DFT results

Calculations on CaZrO3 (R3c) with r2SCAN yield a volume per atom of 13.2 A^3/atom. In the lab, CaZrO3 (Pm-3m) shows a volume of 12.99 Å³/atom (diffraction). Calculations on W2TiS5Te (Cm) (+0.5% biaxial strain in the (001) plane) with GFN1-xTB (tight binding) (remark: doubtful: it relaxed to a cell whose proportions differ from the given one's by over 8%) yield a volume per atom of 17.3 A^3/atom.